{"formula": "ordered In0.75Ga0.25N", "sg": "Cm", "xc": "DFT (r2SCAN)", "elastic constant C44 [GPa]": 62.3, "elastic constant C55 [GPa]": 72.2, "elastic constant C66 [GPa]": 58.3, "elastic constant C15 [GPa]": 14.7, "elastic constant C25 [GPa]": -7.6, "elastic constant C35 [GPa]": -5.4}
{"formula": "Al2MoF9", "sg": "P-3m1", "xc": "r2SCAN+U", "absolute value of the nuclear quadrupole coupling constant of molybdenum [MHz]": 1.18, "highest nuclear quadrupole resonance frequency of molybdenum [MHz]": 0.353}
{"formula": "Sr2LaNbO6", "sg": "P21/c", "xc": "r2SCAN + spin-orbit coupling", "spin splitting of the valence band [meV]": 0.00, "k-linear spin-splitting coefficient of the valence band [eV Å]": 0.00, "CB spin splitting [meV]": 0.00, "CB spin-splitting coefficient α [eV Å]": 0.00}
{"formula": "FeF3", "sg": "Pm-3m", "case": "spins parallel", "xc": "OFR2", "maximum atom-resolved spin moment [μB]": 4.240, "observed": "FeF3 (pyrochlore, Fd-3m): ordered moment = 3.32 μB (for Fe, neutron diffraction)"}
{"formula": "ordered Mg0.25Zn0.75Te", "sg": "P-43m", "case": "+3% equibiaxial strain in (110)", "xc": "hybrid DFT (HSE06)", "calculated E_g (direct) [eV]": 1.926, "observed": "unstrained Mg0.25Zn0.75Te (alloy, F-43m): band gap = 2.4 eV (UV-vis-NIR transmittance)"}
{"formula": "Sr3As4", "sg": "Fdd2", "case": "conduction electrons", "xc": "HSE06 + spin-orbit coupling", "maximum PF/τ at 300 K [×10¹⁰ W/(m K² s)]": 11, "maximum PF/τ at 600 K [×10¹⁰ W/(m K² s)]": 28, "maximum PF/τ at 900 K [×10¹⁰ W/(m K² s)]": 41}
{"formula": "ScTiFeCo", "sg": "F-43m", "xc": "DFT (r2SCAN)", "Weiss constant θ [K]": 415}
{"formula": "ordered W0.5Mo0.5N", "sg": "Amm2", "xc": "r2SCAN+D3(BJ)+SOC", "ΔE_f [eV atom⁻¹]": -0.34}
{"formula": "Pt3Sn2Sb", "sg": "Cmcm", "xc": "DFT (r2SCAN)", "N(E_F) [per eV per atom]": 0.39}
{"formula": "BaCl2·H2O", "sg": "Pnma", "xc": "hybrid DFT (HSE06)", "calculated energy band gap [eV]": 6.61}
{"formula": "La5Ru2Au", "sg": "I4/mcm", "xc": "DFT (r2SCAN)", "La 5d PDOS at E_F (states/eV/La atom)": 0.76, "La 4f PDOS at E_F (states/eV/La atom)": 0.080, "Ru 4d PDOS at E_F (states/eV/Ru atom)": 0.21, "Au 5d PDOS at E_F (states/eV/Au atom)": 0.040}
{"formula": "GeSb2Se2Te2", "sg": "Cm", "case": "substitutional arsenic impurity at the tellurium site (AsTe) (next to 3 Sb), 1-in-12 replacement", "xc": "hybrid DFT (HSE06)", "calculated energy gap between occupied and unoccupied states [eV]": 0.000}
{"formula": "Ba8PtGa2", "sg": "C2/m", "xc": "r2SCAN+rVV10", "DOS at the Fermi level (SOC included) [per eV per atom]": 0.67}
{"formula": "MgCd2Se2S", "sg": "Cmc21", "xc": "r2SCAN and r2SCAN+rVV10", "n_a": 2.286, "refractive index for light polarized along the b axis": 2.286, "n_c": 2.303}
{"formula": "NdTl3", "sg": "Pm-3m", "xc": "DFT (r2SCAN)", "Re ε_r at 633 nm wavelength": -16, "Im(ε) at 633 nm": 21}
{"formula": "Na2Ti4O9", "sg": "P-3c1", "xc": "DFT (PBEsol)", "modulus of rigidity [GPa]": 47, "elastic modulus (E) [GPa]": 123}